We ran r2SCAN meta-GGA on InSbS2 (space group Pc) (remark: without LO-TO splitting) and found that its top zone-centre optical mode is 345 cm-1.
When AgAuSn (space group I4/mmm) is calculated with DFT (PBE) (remark: without LO-TO splitting), the top zone-centre optical mode is 136 cm-1.
When galena (lead(II) sulfide) is calculated with DFT (PBEsol) (remark: without LO-TO splitting), the top zone-centre optical mode is 74 cm-1. As measured, PbS (Fm-3m) has a highest zone-centre phonon of 65 cm⁻¹ (at 300 K).
We ran DFT (PBEsol) on SnPb2S2Se (space group I4/mmm) (biaxially strained by -0.75% in the (001) plane) (remark: without LO-TO splitting) and found that its top zone-centre optical mode is 162 cm-1.
We ran DFT (PBEsol) on NbP (space group P-6m2) (remark: without LO-TO splitting) and found that its top zone-centre optical mode is 369 cm-1. Measurements on NbP (non-centrosymmetric body-centred tetragonal (NbAs type), I41md) find a highest zone-centre phonon of 389.2 cm⁻¹ (single crystal, 300 K, polarized micro-Raman).
We ran r²SCAN+rVV10 on PbRa2F6 (space group I4/mmm) (remark: without LO-TO splitting) and found that its top zone-centre optical mode is 328 cm-1.
When Nb4Si2CN (space group P-3m1) is calculated with DFT (PBEsol) (remark: without LO-TO splitting), the top zone-centre optical mode is 620 cm-1.
We ran r2SCAN meta-GGA on CoZrAs (space group F-43m) (remark: without LO-TO splitting) and found that its top zone-centre optical mode is 253 cm-1.
When CdPb2S3 (space group P-3m1) is calculated with DFT (PBEsol) (remark: without LO-TO splitting), the top zone-centre optical mode is 244 cm-1.
When rock-salt tin(II) telluride (space group Fm-3m) (under an applied pressure of 1.5 GPa) is calculated with DFT (PBEsol) (remark: without LO-TO splitting), the top zone-centre optical mode is 47 cm-1. Measurements on SnTe (rock salt, Fm-3m) at ambient pressure find a zone-centre TO phonon of 3.2 meV (4 K).
When WTaMo2N2 (space group P4mm) is calculated with DFT (PBEsol) (remark: without LO-TO splitting), the top zone-centre optical mode is 610 cm-1.
When PtRhMo2 (space group P4mm) is calculated with PET-MAD-S 1.6 (machine-learned potential) (remark: without LO-TO splitting), the top zone-centre optical mode is 256 cm-1.
When PbNaP (space group P6_3mc) is calculated with r²SCAN+rVV10 (remark: without LO-TO splitting), the top zone-centre optical mode is 291 cm-1.
We ran DFT (PBEsol) on K3Sb (space group P63/mmc) (remark: without LO-TO splitting) and found that its top zone-centre optical mode is 133 cm-1.
When CdO (space group Fm-3m) (at 2 GPa) is calculated with DFT (PBEsol) (remark: without LO-TO splitting), the top zone-centre optical mode is 272 cm-1. Measurements on CdO (rocksalt, Fm-3m) at ambient pressure find a highest zone-centre phonon of 262 cm⁻¹ (infrared measurements).
When ScZnKTe3 (space group Cmmm) is calculated with r2SCAN meta-GGA (remark: without LO-TO splitting), the top zone-centre optical mode is 239 cm-1.